Crystal, Space group, System, Functional, Remark, Result, experimental value
Hf-Nb-Rh compound Hf₂Nb₂Rh, "I4/mmm, no. 139", -, DFT (r2SCAN), -, computed band gap including spin-orbit coupling 0.00 eV, -
Li₄Tb₃SbS₈, "R3̄m, no. 166", -, hybrid DFT (HSE06), 4f levels left out, computed band gap including spin-orbit coupling 2.23 eV, -
LiAc4Ti3O12, P-1, -, hybrid DFT (HSE06), -, computed band gap including spin-orbit coupling 1.65 eV, -
MgCu2Au, Pmmn, -, DFT (r2SCAN), -, computed band gap including spin-orbit coupling 0.00 eV, -
Hf3ZrCo, Cmmm, -, DFT (r2SCAN), -, computed band gap including spin-orbit coupling 0.00 eV, -
As2S2.833O0.167, P21/c, random alloy, hybrid DFT (HSE06), -, computed band gap including spin-orbit coupling 2.80 eV; computed E_g^dir 3.06 eV, -
BeRu₁₅C₆₄O₆₄, "C2/m, no. 12", -, hybrid DFT (HSE06), -, computed band gap including spin-orbit coupling 0.98 eV, -
palladium telluride Pd₁₃Te₃, "Fd3̄m, no. 227", -, DFT (r2SCAN), -, computed band gap including spin-orbit coupling 0.00 eV, -
LuPu2O6, Immm, -, DFT (r2SCAN), -, computed band gap including spin-orbit coupling 0.00 eV, -
Sr4ZrTi3O12, Pmmm, -, hybrid DFT (HSE06), -, computed band gap including spin-orbit coupling 3.54 eV, -
Cs8Cd9Te15, Cm, "gap: HSE06, wavelength: 589, thickness: 500", HSE06 (with r2SCAN's spin-orbit coupling added), -, computed band gap including spin-orbit coupling 1.00 eV; computed lowest direct gap minus fundamental gap (SOC included) 0.05 eV, -
Y-Zr-Ir compound YZrIr, "Pnma, no. 62", -, DFT (r2SCAN), -, computed band gap including spin-orbit coupling 0.00 eV, -
B₀.₉₆₉Ga₀.₀₃₁P, "F4̄3m, no. 216", disordered solid solution, hybrid DFT (HSE06), -, computed band gap including spin-orbit coupling 1.91 eV; computed band gap bowing parameter 1.63 eV, -
Sn₄As₆P, "Cc, no. 9", -, hybrid DFT (HSE06), -, computed band gap including spin-orbit coupling 0.00 eV, -
palladium platinum antimonide PdPt₆Sb, "P4/mmm, no. 123", -, DFT (r2SCAN), -, computed band gap including spin-orbit coupling 0.00 eV, -
Sn₄As₃Se, "C2/m, no. 12", -, r2SCAN+rVV10, -, computed band gap including spin-orbit coupling 0.00 eV, -
Au3GaBi2, Imm2, -, DFT (r2SCAN), -, computed band gap including spin-orbit coupling 0.00 eV, -
Ba-Au compound Ba₂Au, "Pbca, no. 61", -, DFT (r2SCAN), -, computed band gap including spin-orbit coupling 0.00 eV, -
Hf-Mo-Ni compound HfMoNi₆, "P6̄m2, no. 187", -, DFT (r2SCAN), -, computed band gap including spin-orbit coupling 0.00 eV, -
Ag6AuSb, P4/mmm, -, DFT (r2SCAN), -, computed band gap including spin-orbit coupling 0.00 eV, -
LiIrGe, P4/nmm, -, DFT (r2SCAN), -, computed band gap including spin-orbit coupling 0.00 eV, -
zirconium pentatelluride (ZrTe₅), "Cmcm, no. 63", -, hybrid DFT (HSE06), -, computed band gap including spin-orbit coupling 0.00 eV, "band gap 0.01 eV (orthorhombic Cmcm, single crystal, 2 K, magneto-optical transmission)"
bismuth niobium oxide Bi₁₂NbO₂₀, "I23, no. 197", -, DFT (r2SCAN), -, computed band gap including spin-orbit coupling 0.00 eV, -
lanthanum iridium phosphide LaIrP, "I4₁md, no. 109", -, DFT (r2SCAN), -, computed band gap including spin-orbit coupling 0.00 eV, "band gap 0 eV (a metal, no gap)"